compound & symmetry & case & method & average volume per atom [Å3/atom] & experimental value \\
\hline
ITe2 & Pnma, no. 62 & - & r2SCAN+rVV10 & 37.1 & volume 35.98 Å³/atom (diffraction) \\
MgP2Sn & I-42d, no. 122 & - & DFT (r2SCAN) & 25.0 & - \\
IrSe2 & Pnma, no. 62 & - & DFT (r2SCAN) & 19.9 & - \\
CoO5Te2 & Pnma, no. 62 & - & r2SCAN+U & 14.7 & - \\
Ca3In2P4 & Pnnm, no. 58 & - & DFT (r2SCAN) & 24.0 & - \\
Cr2VS4 & C2/m & - & DFT (r2SCAN) & 16.8 & - \\
CN4Si2 & Aea2, no. 41 & uniaxial strain ∥ [100]: +2.4% & DFT-PBEsol & 13.5 & - \\
ilmenite-type O3SiZn & - & (10-10) in-plane biaxial strain of +1% & DFT-PBEsol & 9.2 & unstrained O3SiZn (C2/c): volume 11.05 Å³/atom (diffraction) \\
Sr2ZnMoO6 & I4/m & - & DFT (r2SCAN) & 12.4 & volume 12.46 Å³/atom (diffraction) \\
AuOSeY & P4/nmm, no. 129 & - & DFT (r2SCAN) & 18.3 & - \\
Gd2GeO5 & Pnma, no. 62 & - & DFT (r2SCAN) & 13.6 & - \\
HfFeAs & P4/nmm & - & DFT (r2SCAN) & 15.7 & - \\
Al3Sb2Se & Immm, no. 71 & - & PET-OMAD-S (machine-learned potential) & 21.7 & - \\
Ba2InO6Sb & P4/mmm, no. 123 & - & r2SCAN-L & 14.6 & - \\
CoNiRhV & Pmmm, no. 47 & - & DFT (r2SCAN) & 11.9 & - \\
O5SiSr3 & P-43m, no. 215 & - & DFT-PBEsol & 15.6 & O5SiSr3 (P4/ncc): volume 14.45 Å³/atom (diffraction) \\